| Formula | Space group | System | Functional | Remark | Result | observed |
|---|---|---|---|---|---|---|
| Hf$_{2}$CuSi$_{4}$ | #63 | (150) facet | DFT (r2SCAN) | - | surface energy 1.86 J/m² | - |
| BiMgO(AsO$_{4}$) | #2 | (100) facet, BiO-terminated, with O beneath | DFT (r2SCAN) | - | tensile surface stress averaged over directions 0.3 N/m | - |
| CoPd$_{4}$Pt | #12 | - | DFT (r2SCAN) | - | bulk modulus 193 GPa | - |
| MoCrC$_{2}$ | #25 | - | DFT-PBEsol | - | volume 9.2 Å³ per atom | - |
| Sr$_{5}$Ge$_{2}$N$_{6}$ | #15 | V$_\text{Ge}$ defect | r2SCAN with HSE06 band edges | - | zero phonon line (hole capture at charge -1) 2.01 eV; relaxation energy (hole capture at charge -1) 1.08 eV; emission peak if radiative (hole capture at charge -1) 0.92 eV; emission width at 300 K (hole capture at charge -1) 0.66 eV | - |
| K2CaZnSTe2 | Cm | - | DD-r2SCANH | - | calculated band gap 3.66 eV | - |
| tetragonal CuAlTe$_{2}$(110)/orthorhombic SnS(100) interface | - | - | r2SCAN+rVV10 with HSE06 band edges | - | conduction offset (film less substrate) 0.71 eV | - |
| La2Au4GaSn3 | P-4m2 | - | DFT (r2SCAN) | - | permittivity at 633 nm (ε1) 0.34; permittivity at 633 nm (ε2) 22 | - |
| SrGa$_{2}$Si$_{2}$O$_{8}$ | #15 | at 300 K | DFT (r2SCAN) | - | median free path (heat carriers) 4.5 nm; median speed (heat carriers) 2.3 km/s; median lifetime (heat carriers) 1.8 ps | - |
| silver(II) fluorosulfate (AgS$_{2}$O$_{6}$F$_{2}$) | #2 | - | r2SCAN+rVV10 | - | mean Bader charge (Ag) 1.22 e; mean Bader charge (S) 4.07 e; mean Bader charge (O) -1.32 e; mean Bader charge (F) -0.72 e | - |
| C$_{6}$H$_{6}$N$_{2}$S | #14 | - | r2SCAN+rVV10 | - | volume 10.3 Å³ per atom | volume 10.68 Å³/atom (100 K, diffraction) |
| Na$_{2}$TlOsBr$_{8}$ | #10 | 189Os Mössbauer effect | r2SCAN+rVV10 | - | isomer shift against a source of ¹⁸⁹Ir (Os) 1.50 mm/s | - |
| Pb$_{2}$MgPuO$_{8}$ | #65 | - | DFT (r2SCAN) | - | net moment 0.00 μB per atom | - |
| Ni$_{8}$Pd$_{2}$Cu | #2 | - | r2SCAN+SOC | - | spin magnetisation 0.60 T | - |
| ScHfGe$_{4}$ | #38 | - | DFT (r2SCAN) | - | elastic constant (C44) 73.4 GPa; elastic constant (C55) 83.2 GPa; elastic constant (C66) 98.5 GPa | - |
| Ga$_{5}$Sb$_{2}$AsTe$_{3}$ | #25 | - | PET-OMAD-S (machine-learned potential) | without LO-TO splitting | top optical phonon 247 cm⁻¹ | - |